DFT (r2SCAN) gives BiZr [Cmcm] a computed band gap of 0.00 eV.
DFT (r2SCAN) predicts that NbPd6Pt2 [C2/m] has a width of hyperbolic range of 0.00 eV and a mean interband ε2 from 800 to 2500 nm of 61.
r2SCAN+rVV10 predicts that Mn2Te2S [R-3m] has a nearest neighbours (Mn–S) of 2.60 Å and a nearest neighbours (Mn–Te) of 2.72 Å.
GW (G0W0@PBEsol) predicts that rock-salt CaO has a computed widest gap near the Fermi level of 5.877 eV and a computed gap between filled and empty levels of 5.877 eV. In the lab, it shows a band gap of 7.0 eV.
r2SCAN+rVV10 predicts that La6SiAs2Te3 [C2/m] has a states at the Fermi level per eV per atom of its element (La 5d) of 0.60, a states at the Fermi level per eV per atom of its element (La 4f) of 0.077, a states at the Fermi level per eV per atom of its element (Si 3p) of 0.12, a states at the Fermi level per eV per atom of its element (As 4s) of 0.002, a states at the Fermi level per eV per atom of its element (As 4p) of 0.059 and a states at the Fermi level per eV per atom of its element (Te 5s) of 0.002.
r2SCAN with HSE06 band edges gives the Li_Ta defect in Nb3TaLi4O12 [R3] (in the growth that favours it most) a formation energy with Fermi level in mid gap of 3.13 eV.
hybrid DFT (HSE06) predicts that AlZn2AgTe4 [I-42m] has a computed least direct gap of 2.08 eV, a computed band gap with spin-orbit coupling of 1.83 eV and a computed least direct gap with spin-orbit coupling of 1.83 eV.
r2SCAN with HSE06 band edges gives the F_O defect in ZnMg3O4 [Pmmm] (site 2s at 0.5 0 0.24, in the growth that favours it most) (remark: further charges may be stable) a formation energy with Fermi level at valence band top (charge +1) of -2.11 eV and a formation energy with Fermi level at valence band top (charge -1) of 7.85 eV.
r2SCAN+rVV10 gives a configurationally random alloy of CuAl(Te1−xSex)2 (x = 0.104) [I-42d] a volume of 26.4 Å³/atom.
DFT (r2SCAN) gives YCaSeS [R3m] a volume of 23.3 Å³/atom.
AFQMC gives SnPbS2 [Amm2] a cohesive energy of 3.720 eV/atom.
optB88-vdW gives Ac3KCs2Te6 [C2/m] a formation energy of -1.57 eV/atom.